In experiments on SmBO3 (P1), the volume is 11.80 Å³/atom (diffraction). According to DFT (PBE), SmBO3 [P-1] has an average volume per atom of 12.2 A^3/atom. At the r2SCANh level, AlSbTe [Cc] shows an average volume per atom of 35.1 A^3/atom. At the r2SCAN meta-GGA level, ordered VBr0.5Cl1.5 [R-3m] shows an average volume per atom of 23.0 A^3/atom. Experiment gives TiPdGe (P-62m) at ambient pressure a volume of 15.52 Å³/atom (293 K, diffraction). According to DFT-LDA, TiPdGe [F-43m] (under 5 GPa) has an average volume per atom of 16.1 A^3/atom. In experiments on unstrained V (Im-3m), the volume is 13.83 Å³/atom (298 K, diffraction). According to r2SCAN meta-GGA, bcc vanadium (biaxial ε∥ = -1%, (001) plane) has an average volume per atom of 13.2 A^3/atom. At the r2SCAN meta-GGA level, MnSnN2 [Pna21] shows an average volume per atom of 14.0 A^3/atom. According to r2SCAN meta-GGA, AgScS2 [Cmmm] has an average volume per atom of 19.4 A^3/atom. According to r2SCAN meta-GGA, La2MnPtO6 [R-3] has an average volume per atom of 12.7 A^3/atom. At the DFT (PBE) level, V6BeAl [Pm-3] shows an average volume per atom of 13.1 A^3/atom. When NaAg2 (Fd-3m) is measured, the volume is 20.72 Å³/atom (diffraction). According to PET-OMAD-S (machine-learned potential), NaAg2 [Fd-3m] has an average volume per atom of 20.2 A^3/atom. At the r2SCAN+rVV10 level, HgSn2S5 [P21/m] shows an average volume per atom of 22.7 A^3/atom. When Ca3UO6 (P21) is measured, the volume is 14.16 Å³/atom (diffraction). According to r2SCAN meta-GGA, tricalcium uranate (Ca3UO6) [P21/c] has an average volume per atom of 14.1 A^3/atom. At the r2SCAN+rVV10 level, Sr2Ag2Te [P-3m1] shows an average volume per atom of 30.5 A^3/atom. At the r2SCAN+rVV10 level, lead bromide iodide (PbIBr) [Pnma] shows an average volume per atom of 33.6 A^3/atom. According to PET-OMat-S (machine-learned potential), ZrSiC2 [P3m1] (+2.4% uniaxial strain along [11-20]) has an average volume per atom of 13.7 A^3/atom. Experimentally, Al (Fm-3m) has a volume of 16.41 Å³/atom (diffraction). At the r2SCAN meta-GGA level, Al [Fm-3m] shows an average volume per atom of 16.0 A^3/atom. At the DFT-LDA level, ordered Sc0.5Al0.5N [R-3m] (biaxial ε∥ = +1.6%, (0001) plane) shows an average volume per atom of 9.7 A^3/atom. In experiments on unstrained ScRu (Pm-3m), the volume is 16.43 Å³/atom (diffraction). According to DFT-LDA, B2 ScRu [Pm-3m] (biaxial ε∥ = +0.5%, (001) plane) has an average volume per atom of 15.6 A^3/atom. According to r2SCAN+U+rVV10, Pb3FeSb8O24 [P-31m] has an average volume per atom of 13.8 A^3/atom. According to r2SCAN meta-GGA, cesium hexafluoroplatinate(IV) (Cs2PtF6) [P-3m1] has an average volume per atom of 18.7 A^3/atom. Experiment gives Ag2O (Pn-3m) a volume of 17.50 Å³/atom (diffraction). At the r2SCAN+D4 level, hexagonal Ag2O [P-3m1] shows an average volume per atom of 14.0 A^3/atom. In experiments on Bi12TiO20 (I23), the volume is 16.09 Å³/atom (293 K, diffraction). According to r2SCAN meta-GGA, sillenite-type Bi12TiO20 has an average volume per atom of 16.2 A^3/atom. At the DFT (PBE) level, BaSiO2S [P4/mmm] shows an average volume per atom of 14.8 A^3/atom. At the r2SCAN+rVV10 level, KLa2GeCl2 [P-3m1] shows an average volume per atom of 29.2 A^3/atom. At the DFT (PBEsol) level, Y5Ru2Ge [I4/mcm] shows an average volume per atom of 23.2 A^3/atom. According to r2SCAN+rVV10, Zn3Al2Te6 [R3] has an average volume per atom of 29.8 A^3/atom. At the PET-OMAD-S (machine-learned potential) level, Pb2CSi [P-4m2] shows an average volume per atom of 23.6 A^3/atom. According to r2SCANh, Hf2SnO6 [P21/c] has an average volume per atom of 11.6 A^3/atom. At the DFT (PBEsol) level, CaSnSb2 [P4/mmm] shows an average volume per atom of 29.6 A^3/atom. According to DFT (PBE), LuCdF5 [P63/mmc] has an average volume per atom of 13.6 A^3/atom. At the r2SCAN meta-GGA level, ScTaO4 [I-4m2] shows an average volume per atom of 13.2 A^3/atom. At the r2SCAN+rVV10 level, Na2InNbS4 [I-42m] shows an average volume per atom of 23.7 A^3/atom.